Computed values

| Crystal | Space group | Case | Functional | Remark | Result | expt. |
|---|---|---|---|---|---|---|
| Hf2TiRu3Fe3Ge3 | Imm2, No. 44 | - | hybrid DFT (HSE06) | - | calculated band gap 1.33 eV | - |
| ErNi4B | P6/mmm, No. 191 | - | DFT (r2SCAN) | - | width of hyperbolic range 0.00 eV; mean interband ε2 from 800 to 2500 nm 46 | - |
| CePaTe4 | Imm2, No. 44 | - | r2SCAN+rVV10 | - | magnetisation 0.12 T; spin polarisation at Fermi level 31 % | - |
| ZrTiSe2Te2 | P3m1 | at 1.5 GPa | r2SCAN+rVV10 | - | lattice constant a 3.749 Å; lattice constant c 12.60 Å; density 5.980 g/cm³; mean distance to the nearest neighbour 2.683 Å | - |
| ScIn3S6 | R3, No. 146 | - | DFT (r2SCAN) | - | bulk modulus 84 GPa | - |
| BaMgSi | P4/nmm, No. 129 | - | DFT (r2SCAN) | - | net moment 0.00 μB/atom | - |
| YRuCo2Ga4 | R-3m, No. 166 | - | DFT (PBEsol) | - | density of states within about 0.2 eV of the Fermi level 0.540 states/eV per atom | - |
| Ca2Ir4GeSi3 | P-4m2 | - | DFT (r2SCAN) | - | interband ε2 (0.5 eV) 48; interband ε2 (0.75 eV) 45; interband ε2 (1 eV) 34; interband ε2 (1.25 eV) 33; interband ε2 (1.5 eV) 27; interband ε2 (2 eV) 16 | - |
| Sr4Sn2Bi5 | P2/m, No. 10 | - | r2SCAN+rVV10 | - | permittivity at 633 nm (ε1) -6.6; permittivity at 633 nm (ε2) 13 | - |
| Y11Pd4Zn9 | Cmmm | - | DFT (r2SCAN) | - | volume 21.9 Å³/atom | - |
| AgSbTe | P3m1 | - | r2SCAN+rVV10 | - | volume 28.9 Å³/atom | - |
| Cu6Zn2Ge | P-1, No. 2 | - | anisotropic Eliashberg theory in r2SCAN | - | superconducting temperature by anisotropic Eliashberg theory in r2SCAN 0.0 K | - |
| PbMoBr6 | C2/m, No. 12 | - | hybrid DFT (HSE06) | - | sizes of the largest moments within atomic spheres (Mo) 1.85 μB | - |
| F-43m CuCl(110) on I-4 Cu2ZnSnS4(100), fit 2 | - | - | r2SCAN+rVV10 | - | work of separation 0.405 J/m²; shortest distance across 2.16 Å | - |
| Na7NbO6 | R3, No. 146 | - | DFT (PBEsol) | - | lowest optical phonon at the zone centre (negative if imaginary) 70.53 cm⁻¹; mean electronic relative permittivity 3.454; long-wavelength refractive index (mean over directions) 1.858; birefringence (extraordinary less ordinary index) -0.025 | - |
| As2OSeS | P1, No. 1 | - | AM05 | doubtful: the cells may differ in a second way, such as a distortion that only some of them made, so their differences needn't come from the stated change | volume 22.1 Å³/atom | - |
| Rb2CaZnF6 | Fm-3m | on the lattice of Rb2CaCdF6 | AK13 | - | mean electronic relative permittivity 1.981; long-wavelength refractive index (mean over directions) 1.407; birefringence (extraordinary less ordinary index) 0.000 | - |
| C3H10Br3NSn | P21 | - | r2SCAN+rVV10 | - | calculated least direct gap with spin-orbit coupling 2.60 eV | - |
| Nb4AuC2As | P-6m2, No. 187 | - | DFT (r2SCAN) | - | unscreened plasma energy of free electrons 3.27 eV; least unscreened plasma energy over polarisations 2.70 eV; lowest plasmon 19.83 eV; plasmonic quality −ε1/ε2 at 633 nm 0.11; sunlight absorbed by an opaque piece 42 %; daylight through a 10 nm film 25 % | - |
| La3In2Ga2 | C2/m | (010) surface, 10.4 Å film | hybrid DFT (HSE06) | - | work function 3.07 eV | - |
| Hf3O3N2 | Cmc21, No. 36 | - | r2SCAN shifted to the HSE06 gap | - | refractive index at long wavelengths 2.19; electronic permittivity 4.82; refractive index at 589 nm 2.26; birefringence at long wavelengths 0.119; birefringence at 589 nm 0.132; Abbe number 28 | - |
| YHf3N4 | C2/m | - | DFT (r2SCAN) | - | net moment 0.00 μB/atom | - |
| orthorhombic CrVO4 | Cmcm | start: r²SCAN | spin-polarised G0W0@r2SCAN | - | margin from the conduction edge up to the lowest empty d level by G0W0 from r2SCAN 0.00 eV | - |
| Mg6ZnInGa | P-62c, No. 190 | - | vdW-DF-C09 | doubtful: it includes the strain energy of another functional's geometry | energy of formation -0.11 eV/atom | - |
| K3ErSi3O8(OH)2 | Pnma | Er on K's site, site 4c at 0.13 0.25 0.08 | r2SCAN with HSE06 band edges | further charges may be stable | zero phonon line (hole capture at charge +1) 5.25 eV; mean phonon energy (hole capture at charge +1) 67 meV; emission peak if radiative (hole capture at charge +1) 3.84 eV; emission width at 300 K (hole capture at charge +1) 0.78 eV | - |
| C12H28N4O2P2 | P-1, No. 2 | - | r2SCAN+rVV10 | - | shear modulus 6.2 GPa; Young's modulus 15.7 GPa; Poisson ratio 0.26; density 1.32 g/cm³; hydrostatic bulk modulus 10.2 GPa; universal anisotropy index 1.4 | - |
| stannite Cu2MnGeSe4 | - | - | PBEsol+SOC | - | calculated band gap 0.00 eV | Cu2MnGeSe4 (Pmn21): band gap = 1.48 eV |
| V3Fe3Al2 | R3m, No. 160 | - | DFT (r2SCAN) | - | electrons per atom (filled shells, V 3d) 3.9; band centre from the Fermi level (filled shells, V 3d) -2.12 eV; electrons per atom (filled shells, Fe 3d) 7.0; band centre from the Fermi level (filled shells, Fe 3d) -1.92 eV; electrons per atom (filled shells, Al 3p) 2.6; band centre from the Fermi level (filled shells, Al 3p) -3.34 eV | - |
| TiSn2S4Te2 | Cm, No. 8 | - | r2SCAN+D3(BJ) | - | energy of formation -0.67 eV/atom | - |
| alpha-boron | - | -0.8% axial strain in the [11-20] direction | TASK | - | hole mass (harmonic mean over directions) 0.236 m_e | unstrained B (β-rhombohedral, R-3m): hole mass = 1.8 m_e |
| NaSmP2S6 | P21/c | - | vdW-DF3-opt2 | - | lattice constant a 11.526 Å; lattice constant b 7.294 Å; lattice constant c 11.007 Å; cell angle β 111.66 degrees | - |
| Co3Ga2Ge | Cmmm | +2.4% shear strain between [100] and [001] | DFT (r2SCAN) | - | density of states within about 0.2 eV of the Fermi level 0.346 states/eV per atom; spin polarisation near the Fermi level 25.09 %; largest spin moment on one atom 0.756 μB; energy relative to the unstrained cell 2.027 meV/atom; shear stress 2.292 GPa | - |